Simulation summary

| crystal | symmetry | case | method | remark | work function [eV] | expt. |
|---|---|---|---|---|---|---|
| TaWMoSi6 (100) | Fmm2, No. 42 | thickness t = 9.1 Å | DFT (r2SCAN) | - | 4.17 | - |
| cubic perovskite SrTaO3 (100) | Pm-3m, No. 221 | - | DFT (r2SCAN) | - | 2.47 | - |
| WNiIr2 (110) | Cmcm, No. 63 | nonmagnetic calculation | DFT (PBEsol) | - | 5.19 | - |
| KThPt2 | Pmmn | (001) surface | r2SCAN+rVV10 | - | 1.65 | - |
| TiVGeSi3 (100) | C2, No. 5 | thickness t = 8.3 Å | DFT (PBE) | - | 4.29 | - |
| CsAuGa2Al4 (001) | P4/mmm, No. 123 | - | r2SCAN+rVV10 | - | 1.76 | - |
| HfZrCN | P4/mmm | (110) surface, 6.9 Å film | DFT (PBE) | - | 2.65 | - |
| Ta2Sn2Se5S3 | - | sheet | rSCAN | doubtful | 5.37 | - |
| RhBe (110) | Pm-3m, No. 221 | - | DFT (PBE) | - | 4.90 | - |
| hcp scandium (0001) | - | thickness t = 20.3 Å | rSCAN | - | 3.80 | Sc (P63/mmc): work function 3.5 eV |
| Ca2Hf5Be12 | R-3m | (0001) surface | DFT (r2SCAN) | - | 3.33 | - |
| beta-ZrSi | Cmcm | (010) surface, 9.9 Å film | DFT (LDA) | - | 3.13 | - |
| lutetium nickel borocarbide (100) | I4/mmm, No. 139 | thickness t = 5.1 Å | DFT (PBE) | - | 3.96 | - |
| NbSTe | - | two-dimensional structure | DFT (PBE) | doubtful | 4.87 | - |
| CsCl-type YCu (110) | - | - | DFT (PBE) | - | 3.24 | - |
| TiGePTe2 | - | sheet, -1% biaxial strain in its plane | DFT (r2SCAN) | doubtful | 4.89 | - |
| W3B (170) | Cmcm, No. 63 | - | DFT (r2SCAN) | - | 4.89 | - |